Calculations on In<sub>2</sub>AlNAs<sub>2</sub> [#164] with r2SCAN yield a calculated band gap of 0.00 eV.
With optB88-vdW, we obtain for Ag (+3% (111) biaxial strain) a calculated band gap of 0.00 eV. When unstrained Ag (Fm-3m) is measured, the band gap is 0 eV (a metal, no gap).
Calculations on monoclinic Ta2VTiHfC5 [Pm] with HSE06 yield a calculated band gap of 0.00 eV.
Calculations on RbKGeBr4 [I4mm] with HSE06 yield a calculated band gap of 1.54 eV.
With r2SCAN, we obtain for Sc<sub>6</sub>Ru<sub>5</sub>Zn [#71] a calculated band gap of 0.00 eV.
Calculations on rhombohedral β-CuCNS (uniaxial strain ε = +2% along [11-20]) with BLYP yield a calculated band gap of 2.37 eV. Experimentally, CuCNS (β, R3m) has an optical gap of 3.6 eV (p-type, absorption edge at 345 nm, diffuse reflectance).
Calculations on ordered Si<sub>0.5</sub>Ge<sub>0.5</sub> [#69] (-1.5% equibiaxial strain in (001), other strain components zero) with HSE06 yield a calculated band gap of 0.42 eV. Experiment gives Si0.5Ge0.5 (alloy, amorphous) an optical gap of 1.45 eV (film, hydrogenated a-Si,Ge:H, about 50 at.% Ge, glow discharge, Tauc plot).
With HSE06+D3, we obtain for Tl<sub>2</sub>BaTe<sub>2</sub> [#166] a calculated band gap of 1.63 eV.